First-principles data

Ag2CdGeS4 [Pna21]
functional: r²SCAN
cell volume per atom: 23 Å^3/atom

PbSb2O6-type strontium metaantimonate
functional: r²SCAN
cell volume per atom: 15 Å^3/atom
experiment: volume 14.35 Å³/atom (294 K, diffraction)